Computed values

Formula & Space group & Case & Functional & Remark & Highest phonon wavenumber at q = 0 (without LO–TO splitting) [cm^-1] & measured \\
\hline
Mg4IrCu & I422 & - & HISS & without LO-TO splitting & 301 & - \\
CaZrPd$_2$ intermetallic & P4/mmm & - & HSE12 & without LO-TO splitting & 199 & - \\
SnB5O7F3 & Cmc21 & - & r²SCAN & without LO-TO splitting & 1478 & - \\
strontium platinum telluride (SrPtTe) & I4$_1$md & in the unit cell of BaPtTe & GGA-PBEsol & without LO-TO splitting & 160 & - \\
Ge$_4$S$_3$SeTe$_4$ & P3m1 & - & r²SCAN+rVV10 & without LO-TO splitting & 344 & - \\
CsCl-type MnNi & - & - & MACE-MPA-0 (machine-learned potential) & without LO-TO splitting & 222 & - \\
NiAs-type MgTe & P6$_3$/mmc & (0001) plane strained biaxially by +1.5% & GGA-PBEsol & without LO-TO splitting & 303 & - \\
strontium calcium silicide (SrCaSi) & Pnma & - & r²SCAN & without LO-TO splitting & 246 & - \\
lead selenide (PbSe) & Cm & - & r²SCAN+rVV10 & without LO-TO splitting & 156 & - \\
CaAgIn$_2$ intermetallic & R3m & - & PET-OMAD-S (machine-learned potential) & without LO-TO splitting & 173 & - \\
MgMn2V2O8 & Amm2 & - & r²SCAN+U & without LO-TO splitting & 933 & - \\
sodium aluminum arsenide (Na$_3$AlAs$_2$) & Ibam & - & r²SCAN & without LO-TO splitting & 358 & - \\
YVO4 & I41/amd & +4.5% shear strain between [001] and [100] & r²SCAN & without LO-TO splitting & 918 & unstrained YVO4 (I41/amd): highest zone-centre phonon = 891.1 cm⁻¹ (Raman) \\
Ba$_2$CoSe$_2$O$_6$Cl$_2$ & Pnnm & - & r²SCAN+U & without LO-TO splitting & 832 & - \\
InVSe2 & P-6m2 & +0.75% shear strain between [0001] and [1-100] & MACE-MPA-0 (machine-learned potential) & without LO-TO splitting & 284 & - \\
titanium vanadium carbide (Ti$_3$VC$_2$) & R$\bar{3}$m & - & GGA-PBEsol & without LO-TO splitting & 697 & - \\
Co$_3$AsO$_8$ & C2/m & - & r²SCAN+U & without LO-TO splitting & 687 & - \\
YCu$_4$Zn$_2$ intermetallic & I4/mmm & (001) plane strained biaxially by +2.25% & r²SCAN & without LO-TO splitting & 272 & - \\
tau-MnAl & P4/mmm & - & r²SCAN & without LO-TO splitting & 326 & - \\
Sn$_2$Pb$_3$SeTe$_4$ & I4mm & P = 6 GPa & r²SCAN & without LO-TO splitting & 137 & - \\
Zn$_4$BeSeTe$_4$ & Imm2 & - & r²SCAN & without LO-TO splitting & 439 & - \\
lithium mercury bromide (Li$_2$HgBr$_4$) & I$\bar{4}$2m & P = 1.5 GPa & r²SCAN & without LO-TO splitting & 351 & - \\
Sc4Ti2N & I4/mmm & - & PET-OMat-S (machine-learned potential) & without LO-TO splitting & 539 & - \\
ordered Ba$_{0.5}$Sr$_{0.5}$Au$_2$ & Immm & - & GGA-PBEsol & without LO-TO splitting & 126 & - \\